Computed values

CuMnSe2 in P-42m; r²SCAN; theoretical band gap Eg: 0.00 eV
Sc4Zr3O12 in P1; HSE; theoretical band gap Eg: 5.76 eV
Fr2MnBr5 in I4mm; r2SCAN+U+rVV10; theoretical band gap Eg: 0.52 eV
Ba3IrN3 in P63/m; HSE; theoretical band gap Eg: 0.00 eV
Ta4Co5 in I4/mmm; optB86b-vdW; theoretical band gap Eg: 0.00 eV
Cu2Ga4Te7 in C2; HSE; theoretical band gap Eg: 1.41 eV; vs experiment: Cu2Ga4Te7 (sphalerite, F-43m): optical gap = 1.04 eV (300 K, absorption)
C20H16 in P-1, at 4.5 GPa; HISS; theoretical band gap Eg: 3.82 eV
MgPbSnSe3 in P3m1, (11-20) surface, 8.3 Å film; LDA; theoretical band gap Eg: 1.31 eV
In2Ge2Te7 in Fd-3m; r²SCAN; theoretical band gap Eg: 0.00 eV
NaLiTiN2 in C2/m; HSE; theoretical band gap Eg: 3.02 eV
antiperovskite Ca3PbO in Pm-3m; HSE; theoretical band gap Eg: 0.41 eV
ordered GeSe0.5S0.5 in P2_1/m; HSE; theoretical band gap Eg: 1.54 eV; vs experiment: GeSe0.5S0.5 (alloy, Pnma): band gap = 1.38 eV (polarised absorption and photoreflectance)
C5H9NOS in P2_1/c; HSE; theoretical band gap Eg: 5.05 eV
Cs2NiFe(CN)6 in Fm-3m; HSE; theoretical band gap Eg: 5.30 eV
ordered Sc0.5In0.5N in R-3m, (0001) in-plane biaxial strain of +1.5%; r²SCAN; theoretical band gap Eg: 1.54 eV
Ga2Te3 in Fddd, at the lattice parameters of Sc2Te3; GGA-PBEsol; theoretical band gap Eg: 0.00 eV; vs experiment: unstrained Ga2Te3 (F-43m): band gap = 1.3 eV